Simulation summary

Au2InGa3 (P-4m2) by r2SCAN -> σ_abs/V for a small spherical nanoparticle in water at λ = 400–700 nm 9.0 μm²/μm³, σ_abs/V for a small spherical nanoparticle in water at λ = 700–1350 nm 4.0 μm²/μm³
C₁₆H₁₄K₂N₆O₅ (C2) by r2SCAN+rVV10 -> C44 8.8 GPa, C55 8.6 GPa, C66 2.5 GPa, C15 -7.7 GPa, C25 0.3 GPa, C35 -0.7 GPa
MgAs₂ (I4₁22), V_Mg center by r2SCAN with HSE06 band edges (remark: further charges may be stable) -> unpaired-electron count n_unp at a net charge of +2 0.00, unpaired-electron count n_unp at a net charge of 0 0.00, unpaired-electron count n_unp at a net charge of -1 1, unpaired-electron count n_unp at a net charge of -2 0.00
InAlSeS2 (Cmc21), at 300 K by r2SCAN+rVV10 -> median group speed of heat-carrying modes in the direction of poorest heat conduction 1.5 km s⁻¹, κ-weighted median phonon lifetime for transport along the least conductive direction 70 ps
Mn2SnS4 (Cmmm), +1.5% shear strain between [010] and [100] by HSE06 (remark: without LO-TO splitting) -> top zone-centre optical mode 311 cm⁻¹
Ba₃Si₂P₄ (C2/c), free carriers (electrons) by HSE06 + spin-orbit coupling -> maximum PF/τ at 300 K 8.2 ×10¹⁰ W/(m K² s), maximum PF/τ at 600 K 23 ×10¹⁰ W/(m K² s), maximum PF/τ at 900 K 37 ×10¹⁰ W/(m K² s)
PbPdUO₆ (P3̄1c) by r2SCAN -> number of 6s electrons per lead atom in filled states 1.9, occupied Pb 6s band center relative to the valence band maximum -5.37 eV, number of 6p electrons per lead atom in filled states 0.8, occupied Pb 6p band center relative to the valence band maximum -3.44 eV, number of 4d electrons per palladium atom in filled states 7.9, occupied Pd 4d band center relative to the valence band maximum -4.06 eV
In(101) contact to 1L GeS by r2SCAN+rVV10 with HSE06 band edges (remark: this method failed a lab check: a barrier's change between two contacts, against spectra) -> electron injection barrier 0.852 eV, hole injection barrier 1.547 eV
gallium(II) sulfide (R3̄m) by rev-vdW-DF2 -> atomic volume 21.9 Å³ per atom [measured: GaS (P63/mmc): volume 21.57 Å³/atom (diffraction)]
Li₂BeSiSe₄ (I4̄) by r2SCAN -> formation energy per atom -1.00 eV per atom
YO2H (P21/m), temperature: 300 by Boltzmann equation in PET-MAD, on a structure that the potential relaxed and DFT didn't -> average phonon linewidth-to-frequency ratio at 300 K from the Boltzmann transport equation with a machine-learned interatomic potential 49.74 %
CaBiO₃ (R3), mobile holes (h⁺) by HSE06 + spin-orbit coupling -> maximum PF/τ at 300 K 28 ×10¹⁰ W/(m K² s), maximum PF/τ at 600 K 44 ×10¹⁰ W/(m K² s), maximum PF/τ at 900 K 51 ×10¹⁰ W/(m K² s)
Sr2ZrTiO6 (C2/m), +0.8% biaxial strain in the (001) plane by PBEsol -> static k value 96.6
YCuOSe (P4/nmm), V_Se center, in the growth that favours it most by r2SCAN with HSE06 band edges -> formation energy (charge +2, Fermi level at VBM) 1.27 eV, formation energy (charge 0, Fermi level at VBM) 2.18 eV, formation energy (charge -1, Fermi level at VBM) 4.19 eV, formation energy (charge -2, Fermi level at VBM) 6.30 eV
vanadium(IV) carbonate (P2₁/c) by r2SCAN+U -> effective density of states for holes at T = 300 K 3e+20 cm⁻³, VB1–VB2 splitting in the spin channel of the VBM 0.01 eV, energy distance to the opposite-spin VBM 0.68 eV
Ca₃BiN(110) on an InP(110) substrate by r2SCAN+rVV10 -> shortest interfacial contact distance 2.76 Å